formula & symmetry & case & observed & theory & result \\
\hline
Bi2MgTe4 & R-3m & - & - & r2SCAN shifted to the HSE06 gap+SOC & calculated optical absorption onset relative to E$_g$ 0.10 eV; E$_{onset}$ (direct absorption, α = 10/μm) 1.14 eV; direct optical absorption coefficient α at λ = 589 nm 45 per μm; limiting efficiency of a 0.5-micrometre-thick solar cell based on the direct absorption spectrum 7.5 % \\
Ba3MgGe2 & Ibam & holes & - & HSE06+SOC & peak relaxation-time-normalized power factor at 300 K 18 ×10¹⁰ W/(m K² s); peak relaxation-time-normalized power factor at 600 K 30 ×10¹⁰ W/(m K² s); peak relaxation-time-normalized power factor at 900 K 35 ×10¹⁰ W/(m K² s) \\
rhombohedral CsTe$_2$O$_6$ & R$\bar{3}$m, #166 & - & band gap = 1.36 eV (powder, diffuse reflectance) & DFT (r2SCAN) & calculated electronic band gap 0.96 eV \\
CuDy₂LiO₂Se₂ & P4̄m2, no. 115 & - & - & DFT (r2SCAN) & m$_h$* (ab plane) 0.72 m_e; hole effective mass along the c axis 4.0 m_e \\